DFT results

crystal, symmetry, case, method, remark, result, expt.
tetragonal intermetallic Pt2NiGa, "P4/mmm, #123", +6.75% [001]/[100] shear strain, r²SCAN, -, density of electronic states g(E) within roughly 0.2 eV on either side of the Fermi level 0.470 states/eV per atom; ⟨v_F⟩ 3.662 10⁵ m/s; spin polarisation of the electronic states near the Fermi level -51.53 %; highest spin magnetic moment among all atomic sites 0.712 μB; E(ε) − E(0) 19.88 meV per atom; shearing stress 6.883 GPa, -
TaWSe3S, Pm, +1.5% biaxial strain in the (001) plane, r²SCAN, -, density of electronic states g(E) within roughly 0.2 eV on either side of the Fermi level 0.446 states/eV per atom, -
tetragonal scandium palladium oxide Sc3PdO, "I4/mcm, #140", -, SCAN+rVV10, -, density of electronic states g(E) within roughly 0.2 eV on either side of the Fermi level 0.823 states/eV per atom, -
trigonal intermetallic Ir2Cu3Al3, "P3m1, #156", "+1.5% (0001) biaxial strain, out-of-plane dimension fixed", revTPSS, -, density of electronic states g(E) within roughly 0.2 eV on either side of the Fermi level 0.318 states/eV per atom, -
rhombohedral intermetallic AgCu2Al4(0001) surface, "R-3m, #166", 15.3 Å thick layer, GGA-PBEsol, doubtful, density of electronic states g(E) within roughly 0.2 eV on either side of the Fermi level 0.312 states/eV per atom, -
BaLi4P2, Cmmm, -, rev-vdW-DF2, -, density of electronic states g(E) within roughly 0.2 eV on either side of the Fermi level 0.157 states/eV per atom, -
hexagonal calcium palladium gallium germanide Ca3Pd2Ga3Ge(10-10) surface, "P-62m, #189", 18.8 Å thick layer, GGA-PBEsol, -, density of electronic states g(E) within roughly 0.2 eV on either side of the Fermi level 0.382 states/eV per atom, -
VCo, Pm-3m, -1.5% uniaxial strain along [111], WC, -, density of electronic states g(E) within roughly 0.2 eV on either side of the Fermi level 1.062 states/eV per atom; ⟨v_F⟩ 2.644 10⁵ m/s; spin polarisation of the electronic states near the Fermi level 68.20 %; highest spin magnetic moment among all atomic sites 1.177 μB, -
hexagonal rhenium gallium carbide Re2GaC, "P63/mmc, #194", -, HSE, -, density of electronic states g(E) within roughly 0.2 eV on either side of the Fermi level 0.575 states/eV per atom, -
D019 Mn3Ge, -, uniaxial strain ∥ [0001]: -2.25%, LDA (VWN), -, density of electronic states g(E) within roughly 0.2 eV on either side of the Fermi level 1.502 states/eV per atom; spin polarisation of the electronic states near the Fermi level -19.80 %; highest spin magnetic moment among all atomic sites 2.050 μB, "unstrained Mn3Ge (hexagonal, breathing kagome, P63/mmc): ordered moment 2.2 μB (for Mn, 10 K, polarized neutron diffraction)"
rhombohedral tungsten ruthenium silicide WRu3Si4, "R3, #146", -, LDA, -, density of electronic states g(E) within roughly 0.2 eV on either side of the Fermi level 0.570 states/eV per atom, -
tetragonal Bi2ZnCuY2O2, "P-4m2, #115", -, r²SCAN+rVV10, -, density of electronic states g(E) within roughly 0.2 eV on either side of the Fermi level 0.142 states/eV per atom, -
monoclinic calcium oxide CaO4, "P2/m, #10", -, LDA, -, density of electronic states g(E) within roughly 0.2 eV on either side of the Fermi level 0.789 states/eV per atom, -
CoNiCu4, Cm, "(010) surface, 6.1 Å film", r²SCAN, -, density of electronic states g(E) within roughly 0.2 eV on either side of the Fermi level 0.485 states/eV per atom; spin polarisation of the electronic states near the Fermi level -36.16 %; highest spin magnetic moment among all atomic sites 2.090 μB, -
VTe3, Cmcm, at 0.5 GPa, SG4, -, density of electronic states g(E) within roughly 0.2 eV on either side of the Fermi level 0.517 states/eV per atom, -
CsCl-type USb(1 1 0) surface, -, 10.4 Å thick layer, LDA, -, density of electronic states g(E) within roughly 0.2 eV on either side of the Fermi level 3.342 states/eV per atom; spin polarisation of the electronic states near the Fermi level 79.49 %; highest spin magnetic moment among all atomic sites 2.394 μB, -
hexagonal calcium nickel silicide CaNi3Si2, "P6/mmm, #191", +1% (10-10) biaxial strain, WC, -, density of electronic states g(E) within roughly 0.2 eV on either side of the Fermi level 0.633 states/eV per atom, -
tetragonal intermetallic Ti2Nb, "I4/mmm, #139", -, HSE03+SOC, -, density of electronic states g(E) within roughly 0.2 eV on either side of the Fermi level 1.388 states/eV per atom; ⟨v_F⟩ 3.187 10⁵ m/s, -
ordered GaP0.5As0.5, -, "(0001)-oriented slab, ca. 13 Å thick, outermost gallium exchanged for indium", rMGGAC, "doubtful: the run may have ended in a false, metastable or unconverged electronic or spin state", density of electronic states g(E) within roughly 0.2 eV on either side of the Fermi level 0.555 states/eV per atom, -
tetragonal La3GeN, "P4/mbm, #127", -, r²SCAN, -, density of electronic states g(E) within roughly 0.2 eV on either side of the Fermi level 0.797 states/eV per atom, -
L21 InPd2Mn, -, at 5 GPa, r²SCAN, -, density of electronic states g(E) within roughly 0.2 eV on either side of the Fermi level 0.401 states/eV per atom; ⟨v_F⟩ 8.570 10⁵ m/s; spin polarisation of the electronic states near the Fermi level -18.01 %; highest spin magnetic moment among all atomic sites 4.258 μB, "InPd2Mn (Fm-3m) at ambient pressure: ordered moment 4.3 μB (powder, for Mn, neutron diffraction)"
orthorhombic intermetallic NbMoCu3Al3, "Pmm2, #25", "+2.4% strain along [001], no Poisson relaxation", GGA-PBEsol, -, density of electronic states g(E) within roughly 0.2 eV on either side of the Fermi level 0.591 states/eV per atom, -
B2 IrTi, -, -, rSCAN, -, density of electronic states g(E) within roughly 0.2 eV on either side of the Fermi level 1.516 states/eV per atom; ⟨v_F⟩ 3.491 10⁵ m/s, -
MnPd5Si, P4/mmm, "+3.6% biaxial strain in the (001) plane, other dimensions held", TPSS, -, density of electronic states g(E) within roughly 0.2 eV on either side of the Fermi level 0.354 states/eV per atom; spin polarisation of the electronic states near the Fermi level 11.58 %; highest spin magnetic moment among all atomic sites 4.053 μB; E(ε) − E(0) 39.81 meV per atom; mean in-plane stress (negative in compression) 10.88 GPa, -
triclinic scandium oxide ScO2, "P-1, #2", uniaxial strain ∥ [001]: +1%, HSE, -, density of electronic states g(E) within roughly 0.2 eV on either side of the Fermi level 0.107 states/eV per atom; E(ε) − E(0) 0.391 meV per atom; axial stress under uniaxial loading (tensile positive) 1.120 GPa, -
hexagonal calcium iridium oxide CaIrO3, "P6322, #182", +1% (0001) biaxial strain, GGA-PBEsol, -, density of electronic states g(E) within roughly 0.2 eV on either side of the Fermi level 0.550 states/eV per atom; E(ε) − E(0) 1.540 meV per atom; mean in-plane stress (negative in compression) 1.806 GPa, -
cubic NbC, -, +2% (110) biaxial strain, SOGGA, -, density of electronic states g(E) within roughly 0.2 eV on either side of the Fermi level 0.366 states/eV per atom; ⟨v_F⟩ 8.020 10⁵ m/s; orientationally averaged unscreened plasma frequency 7.458 eV; direction-averaged ρλ 7.250 10⁻¹⁶ Ω m²; mean in-plane stress (negative in compression) 12.22 GPa, -
monoclinic tin rhenium selenide SnReSe4, "P2/m, #10", -, rev-vdW-DF2, -, density of electronic states g(E) within roughly 0.2 eV on either side of the Fermi level 0.672 states/eV per atom; spin polarisation of the electronic states near the Fermi level 17.49 %; highest spin magnetic moment among all atomic sites 0.727 μB, -
tetragonal palladium zinc phosphide Pd5ZnP, "P4/mmm, #123", -, r²SCAN+D3(BJ)-ATM, -, density of electronic states g(E) within roughly 0.2 eV on either side of the Fermi level 0.337 states/eV per atom, -
Hf2TiTe6, C2/m, -, rev-vdW-DF2, -, density of electronic states g(E) within roughly 0.2 eV on either side of the Fermi level 0.358 states/eV per atom, -
trigonal intermetallic Mg6Ag2Ga, "P-3m1, #164", -, r²SCAN, -, density of electronic states g(E) within roughly 0.2 eV on either side of the Fermi level 0.274 states/eV per atom, -
tetragonal intermetallic Rh2ZnIn, "P4/mmm, #123", "+2% (110) biaxial strain, out-of-plane dimension fixed", mBEEF, -, density of electronic states g(E) within roughly 0.2 eV on either side of the Fermi level 0.321 states/eV per atom; ⟨v_F⟩ 6.479 10⁵ m/s; E(ε) − E(0) 17.03 meV per atom; mean in-plane stress (negative in compression) 8.578 GPa, -